a hybrid's calculation of manganese's light (HSE06 ΔSCF on r2SCAN+U's structure, scaled to measurement) run on Ca3 O8 Ta2 [I41/a] finished: photon energy of Mn(II) emission = 2.33 eV
a hybrid's calculation of manganese's light (HSE06 ΔSCF on r2SCAN+U's structure, scaled to measurement) run on calcium carbonate [P321] finished: photon energy of Mn(II) emission = 2.012 eV
a hybrid's calculation of manganese's light (HSE06 ΔSCF on r2SCAN+U's structure, scaled to measurement) run on Ca2Be(SO4)F4 [Amm2] finished: photon energy of Mn(II) emission = 2.56 eV
a hybrid's calculation of manganese's light (HSE06 ΔSCF on r2SCAN+U's structure, scaled to measurement) run on Sr3Zn3Te2O12 [Ia-3d] finished: photon energy of Mn(II) emission = 2.32 eV
a hybrid's calculation of manganese's light (HSE06 ΔSCF on r2SCAN+U's structure, scaled to measurement) run on Al1 Ca2 Cl1 O3 [P4/nmm] finished: photon energy of Mn(II) emission = 1.704 eV